Calculated properties

Na2PtH3 [Immm, #71]; GGA-PBEsol; average volume per atom: 12.6 Å^3/atom
Li2CuH [R-3m]; r2SCAN meta-GGA; average volume per atom: 10.0 Å^3/atom
K2LiLaBi2 [P-4m2, #115]; r2SCAN+rVV10; average volume per atom: 37.9 Å^3/atom
InAlAsSb [P3m1, #156]; PET-OMAD-S (machine-learned potential); average volume per atom: 28.6 Å^3/atom
CuOsO3 [R-3c, #167]; SevenNet-0 (machine-learned potential); average volume per atom: 10.7 Å^3/atom
thallium pyrovanadate [P-3m1, #164]; r2SCAN meta-GGA; average volume per atom: 18.3 Å^3/atom; vs expt.: volume 18.17 Å³/atom (293 K, diffraction)
TaNbC [P3m1]; PET-OMat-S (machine-learned potential); average volume per atom: 14.1 Å^3/atom
Mg2SiS4 [I-42m, #121]; r2SCAN meta-GGA; average volume per atom: 23.5 Å^3/atom
Zr5Os [Pmmn, #59]; r2SCAN+rVV10; average volume per atom: 21.0 Å^3/atom
Nb6InSn [Pm-3, #200]; r2SCAN meta-GGA; average volume per atom: 18.7 Å^3/atom
MgInAlO4 [C2/m, #12]; r2SCAN+rVV10; average volume per atom: 11.0 Å^3/atom
Li2RuF6 [P42/mnm, #136]; r2SCAN meta-GGA; average volume per atom: 10.8 Å^3/atom